Compound	Symmetry	System	Method	Remark	Calculated electronic band gap [eV]	experiment
ThNCl	P4/nmm	-	DFT-HSE06	-	3.62	band gap = 3.79 eV (UV-vis diffuse reflectance)
Ba3 La1 O12 Re1 W1 Zn1	R3m	-	DFT-HSE06	-	3.59	-
Ce2 Cs2 Mg1 Se6	C2/m	-	r2SCAN+rVV10	-	1.25	-
Ba2 Ca1 H6	Fm-3m	-	DFT-HSE06	-	3.22	-
AgAsCO	P21/m	-	HSE06+D3(BJ)	-	2.12	-
Fe0.5Zn0.5Cr2O4	Fd-3m	disordered solid solution	DFT-HSE06	-	3.02	-
nickel germanide (NiGe)	C2/m	-	DFT-r2SCAN	-	0.00	-
Eu1 Ge2 Zn2	I4/mmm	-	DFT-r2SCAN	-	0.00	-
Cu1 In1 Se3 Sn1 Te1	P1	ε_[010] = -2.4%, uniaxial	DFT (LDA)	-	0.25	-
Cu1 Rh1 Ti1 Zn1	I-4m2	-	DFT-r2SCAN	-	0.00	-
P2 Rb4 Se9	C2/c	-	DFT-HSE06	-	2.38	-
Bi2IrO5	Pbam	-	r2SCAN+rVV10	-	0.00	-
CdSc2S4 thiospinel	-	with r2SCAN cell and atomic positions	HSE06 with spin-orbit coupling	-	1.94	optical gap = 2.3 eV (spinel, optical absorption)
CaAg6Ge2	P4/mmm	-2% biaxial strain in the (001) plane	DFT-HSE06	-	0.00	-
Ca3 P3 Rh2	Cmcm	-	DFT-r2SCAN	-	0.00	-
Na2SnGeBr6	R3	-	DFT-HSE06	doubtful: the cell's symmetry or starting geometry may have kept it from a lower structure	2.32	-